Experiment gives Co3PdN (Pm-3m) an ordered moment of 1.2 μB (film, for Co, magnetometry). With vdW-DF-cx, we obtain for Co3PdN [Pm-3m] a mean density of states in a window of roughly ±0.2 eV centred on EF of 1.065 states/eV per atom, a spin polarization ratio near the Fermi energy of -62.81 % and a maximum local spin moment of 1.521 Bohr magnetons.

Calculations on Hf2RuPd [No. 225] with r2SCAN+SOC yield a mean density of states in a window of roughly ±0.2 eV centred on EF of 0.678 states/eV per atom and a mean magnitude of the group velocity on the Fermi surface of 5.013 10⁵ m/s.